[DFT (r2SCAN)] NbVP [Pnma], single manganese impurity atom (remark: it replaces V): ΔH_soln (at solute saturation) = 0.13 eV, volume change of the host lattice = -0.6 Å³ per solute atom, μ_solute = 2.7 Bohr magnetons
[hybrid DFT (HSE06)] Rb₃PbGe₂Cl₉ [P3̄m1]: calculated smallest valence-to-conduction band separation at the same k-point = 1.63 eV, calculated E_g^SOC = 1.00 eV, calculated lowest direct bandgap including spin-orbit interaction = 1.00 eV
[DFT-PBEsol] FePdSe₄ [P2₁/c] (remark: without LO-TO splitting): maximum zone-center phonon frequency (no LO-TO splitting) = 277 cm⁻¹
[r2SCAN with HSE06's shift] amorphous B₂O₃-SiO₂-Al₂O₃ (molar ratio 46.3:37.4:16.3) (remark: a learned potential made the glass): calculated Tauc gap energy E_T = 7.480 eV, n (λ = 633 nm) = 1.505
[DFT (r2SCAN)] NiCr₂Se₄ [C2/m]: mean vibrational wavenumber of the Ni sublattice = 142 cm⁻¹, mean vibrational wavenumber of the Cr sublattice = 215 cm⁻¹, mean vibrational wavenumber of the Se sublattice = 159 cm⁻¹
[DFT (r2SCAN)] PbFe₂F₆ [P3̄1m]: electronic density of states near the Fermi level (within about 0.2 eV) = 0.894 states/eV per atom, spin polarisation in the vicinity of the Fermi level = -100 %, maximum spin magnetic moment on a single atom = 3.717 Bohr magnetons
[DFT (r2SCAN)] Ti₈Al₃ [C2/m]: density of states at the Fermi energy = 0.68 per eV per atom
[hybrid DFT (HSE06)] C10H9N3O2 [P21]: calculated E_gap = 4.68 eV
[DFT (r2SCAN)] Ta₁₂Sn₃Bi [Pmmm]: interband part of Im ε(ω) at a photon energy of 0.5 eV = 54, interband part of Im ε(ω) at a photon energy of 0.75 eV = 41, interband part of Im ε(ω) at a photon energy of 1 eV = 27, interband part of Im ε(ω) at a photon energy of 1.25 eV = 25, interband part of Im ε(ω) at a photon energy of 1.5 eV = 28, interband part of Im ε(ω) at a photon energy of 2 eV = 28
[DFT (r2SCAN)] Mg₃Rh₂ [I4/mmm]: average Bader volume per Mg atom = 6.0 Å3, average Bader volume per Rh atom = 30.8 Å3
[DFT (r2SCAN)] LaYZnAl [F4̄3m]: N_5d(E_F) of La in states/(eV·La atom) = 0.98, N_4f(E_F) of La in states/(eV·La atom) = 0.10, N_4d(E_F) of Y in states/(eV·Y atom) = 1.06, N_3d(E_F) of Zn in states/(eV·Zn atom) = 0.012, N_3p(E_F) of Al in states/(eV·Al atom) = 0.18
[DFT (r2SCAN)] ZnSnN₂ (zinc tin nitride) [P3m1]: lattice thermal conductivity along the most conductive direction at 300 K (BTE, r2SCAN) = 8.15 W/(m K), relative increase in r²SCAN κ_lat at T = 300 K on removing phonon-isotope scattering = 1.5 %
[DFT (r2SCAN)] Ir₃InB₂ [P6̄2m]: ρ_calc = 15.20 g/cm^3, E_hull (compound itself excluded from the hull) = 6 meV/atom, E_coh per atom = 6.30 eV per atom, N(E_F) = 0.23 per eV per atom
[r2SCAN+D4] Ga₄AlBN₆ [R3]: static dielectric constant ε_0 = 9.8
[Boltzmann equation in PET-MAD, on a structure that the potential relaxed and DFT didn't] Ba₂CaAl₂O₆ [R3̄m], temperature: 600: wave-like tunneling fraction of κ_L at 600 K from the Boltzmann transport equation with a machine learning potential = 48.00 %, four-phonon scattering fraction for heat-carrying phonons at 600 K (BTE, MLIP) = 13.0 %, Λ at κ_cum/κ_L = 0.5 (MLP-based phonon BTE, 600 K) = 11.5 nm, 600 K lattice thermal conductivity (LTC) along a from the Peierls–Boltzmann equation using a machine-learned potential = 1.40 W/(m K), MLIP-BTE κ_l ∥ b at 600 K = 1.40 W/(m K), lattice thermal conductivity κ_L in the c direction at 600 K from the phonon BTE with a machine learning interatomic potential = 1.13 W/(m K)
[DFT (r2SCAN)] 2H-gallium phosphide, substitutional Cl on the P site (ClP), 1 of 18 replaced: calculated largest spacing between adjacent energy levels near the Fermi level = 1.255 eV, calculated electronic gap between occupied and empty levels = 0.000 eV [observed: GaP (P63mc): band gap = 2.19 eV (nanostructure, film, 10 K, photoluminescence excitation)]
[r2SCAN+rVV10] InSb₂Te₄ [R3̄m]: cell volume per atom = 31.7 A^3/atom
[r2SCAN+rVV10] Y₃CoBi [P2₁/m]: ρλ along the worst axis = 64.0 ×10⁻¹⁶ Ω m², spin polarization P of the electric current = 58 %
[PET-MAD, harmonic, on a structure that the potential relaxed and DFT didn't] Ca₂Pd₂O₅ [P2₁/c]: minimum optical mode frequency at Γ from a machine-learning force field (MLFF, imaginary modes negative) = 90 cm⁻¹, highest zone-centre mode wavenumber from an ML force field neglecting LO/TO splitting = 598 cm⁻¹, lowest phonon frequency at cell-doubling wavevectors from a machine-learning potential (negative if imaginary) = 50 cm⁻¹, frequency of the most unstable phonon mode with a machine-learned interatomic potential (negative, or 0 if all modes are stable) = 0 cm⁻¹, maximum phonon frequency (machine-learning potential) = 608 cm⁻¹, average vibrational frequency calculated with a machine-learned force field = 338 cm⁻¹
[DFT (r2SCAN)] Rb₂LaNpO₆ [Fm3̄m]: ΔE(VB1–VB2) = 0.00 eV
[DFT (r2SCAN)] LaRe₂Si₂ [Imma]: Si–Si nearest-neighbor distance = 2.40 Å, nearest-neighbour Re–Si distance = 2.52 Å, nearest-neighbour La–Si distance = 3.22 Å
[DFT (r2SCAN)] Gd₂PtAl₄Ge₂ [I4/mmm], Mössbauer signal from 155Gd nuclei: isomer shift δ at the Gd site referred to a source embedded in SmPd₃ = 0.57 mm/s, quadrupolar coupling constant at the Gd nucleus = 1.24 mm/s, electric field gradient V_zz at Gd = 2.83 ×10²¹ V/m², gadolinium electric field gradient (EFG) asymmetry parameter = 0.07
[PET-MAD-S 1.6 (machine-learned potential)] FrKNaSb [P3̄m1]: E_form = -0.54 eV per atom
[the Boltzmann equation for a metal (r2SCAN, scaled by Ziman's formula, with PBEsol's spin-orbit correction)] Sc4SnSb3 [Pm-3m], spin-orbit: if heavy: phonon contribution to the resistivity at 77 K from Ziman's formula with the r2SCAN functional and any spin-orbit coupling (SOC) correction = 3.47 μΩ·cm